formula	conventional cell volume (measured) [Å³]
Fe3N (ε, P6322, 8 atoms per cell)	84
InAgP2O7 (P21/c, 44 atoms per cell, 296 K, diffraction)	564
Pr (α, close-packed hexagonal, P63/mmc, 4 atoms per cell)	138
Ru (P63/mmc, 2 atoms per cell, single crystal, 293 K, X-ray diffraction)	27
NbFeB (P-62m, 9 atoms per cell, diffraction)	101
ZrSiSe (PbFCl type, P4/nmm, 6 atoms per cell, X-ray diffraction)	110
Ce2Ga12Cu (P4/nbm, Z = 2, 298 K, diffraction)	574
Ti (α, P63/mmc, 2 atoms per cell)	35
K2CoP2H6O8 (C2/m, Z = 2, 295 K, diffraction)	439
Ta3Sn (beta-W type, Pm-3n, 8 atoms per cell, polycrystal, X-ray diffraction)	147
NdNa5(WO4)4 (I41/a, 104 atoms per cell, single crystal)	1530
CaMoO4 (scheelite, I41/a, 24 atoms per cell, 298 K, X-ray diffraction)	312
NdCoSi (P4/nmm, Z = 2, powder X-ray diffraction)	112
Li2B4O7 (tetragonal, I41cd, Z = 8, single crystal)	925
FeSO3 (R-3, hexagonal axes, 90 atoms per cell, diffraction)	1100
CaSn3 (Pm-3m, Z = 1, diffraction)	106
Ni3C (trigonal, R-3c, hexagonal axes, 24 atoms per cell)	236
H9C6BrN4O (P-1, 42 atoms per cell, 223 K, diffraction)	462
LuCu4Au (F-43m, 24 atoms per cell, powder XRD)	348
Na2C3O2 (C2/c, Z = 4, 293 K, diffraction)	382
C16H20NS (P-1, 76 atoms per cell, 100 K, diffraction)	705
P3Pb5ClO12 (P63/m, 42 atoms per cell, diffraction)	636
BaGe3 (I4/mmm, 32 atoms per cell, X-ray powder diffraction)	783
Cu2As (P4/nmm, 6 atoms per cell)	85